Calculated properties

Q: What does rev-vdW-DF2 give for tungsten diselenide (P6̄m2) (under an applied pressure of 1 GPa)?
A: The calculated band gap is 0.9 eV.
When WSe2 (2H, P63/mmc) at ambient pressure is measured, the band gap is 1.2 eV.

Q: What does r2SCAN+U give for Co₃(SeO₃)₃·H₂O (P1̄)?
A: The distance to the next valence band of its spin is 0.00 eV.

Task: estimate the r2SCAN result for ScZrCu₄Ga₂ (P6̄m2).
Answer: electrons per atom (filled shells, Sc 3d) 1.9, band centre from the Fermi level (filled shells, Sc 3d) -2.10 eV, electrons per atom (filled shells, Zr 4d) 3.2, band centre from the Fermi level (filled shells, Zr 4d) -2.36 eV, electrons per atom (filled shells, Cu 3d) 9.7 and band centre from the Fermi level (filled shells, Cu 3d) -3.54 eV

Task: estimate the r2SCAN result for beta-SnF2 (P212121).
Answer: electron Frohlich coupling 4.16, electron polaron binding 167 meV, electron polaron mass 2.2 m_e, hole Frohlich coupling 5.74 and mean longitudinal polar phonon 38 meV

Task: estimate the r2SCAN+rVV10 result for C₉H₅Cl₃N₂O (P2₁/c).
Answer: mean Bader basin volume (C) 9.1 Å³, mean Bader basin volume (H) 6.0 Å³, mean Bader basin volume (O) 14.1 Å³, mean Bader basin volume (N) 15.2 Å³ and mean Bader basin volume (Cl) 29.2 Å³

Task: estimate the r2SCAN+rVV10 result for C₂₀H₁₂N₆O₂ (P2₁/c).
Answer: field gradient Vzz (O) 12.9 ×10²¹ V/m², field gradient's asymmetry (O) 0.07, quadrupole coupling size (O) 7.99 MHz and highest NQR line (O) 2.39 MHz

Q: What does r2SCAN+rVV10 give for anti-K2NiF4-type Sr₄P₂O?
A: The bulk modulus is 56 GPa.

Q: What does r2SCAN give for Ca₃Au₈Bi (R3m)?
A: The permittivity at 633 nm (ε1) is -8.6 and the permittivity at 633 nm (ε2) is 17.

Task: estimate the Tersoff (force field) result for SiGe (R-3m).
Answer: lowest optical phonon at the zone centre (negative if imaginary) 84.60 cm⁻¹

Q: What does r2SCAN give for Fe₂PtCu (Pmmn)?
A: The electrons per atom (filled shells, Fe 3d) is 6.7, the band centre from the Fermi level (filled shells, Fe 3d) is -2.90 eV, the electrons per atom (filled shells, Pt 5d) is 9.1, the band centre from the Fermi level (filled shells, Pt 5d) is -3.96 eV, the electrons per atom (filled shells, Cu 3d) is 9.7 and the band centre from the Fermi level (filled shells, Cu 3d) is -3.17 eV.

Q: What does r2SCAN give for Sc4Ni7Ge6 (Im-3m)?
A: The unscreened plasma energy of free electrons is 2.34 eV, the lowest plasmon is 17.18 eV, the plasmonic quality −ε1/ε2 at 633 nm is 0.16, the sunlight absorbed by an opaque piece is 43 %, the daylight through a 10 nm film is 27 % and the mean interband ε2 from 800 to 2500 nm is 41.

Task: estimate the r2SCAN result for NiCr₂S₄ (C2/m) (for T = 600 K).
Answer: frequency below which heat is carried (50%) 74 cm-1 and frequency below which heat is carried (90%) 178 cm-1

Q: What does r2SCAN+rVV10 give for Pb₂(HF₂)F₃ (Cmcm)?
A: The electron mass (along c) is 0.43 m_e, the electron mass (along b) is 1.2 m_e and the electron mass (along a) is 2.2 m_e.

Q: What does r2SCAN give for a (011̄8) slab of La₄RuGaTe₂ (R3̄m)?
A: The surface energy is 0.5 J/m².

Task: estimate the r2SCAN with HSE06 band edges result for GaN (0001̄) contacted by TaPt₂ (remark: this method failed its lab check).
Answer: electron barrier 1.47 eV and hole barrier 1.68 eV

Q: What does r2SCAN give for BaFeNiP2 (I-4m2)?
A: The bulk modulus is 76 GPa.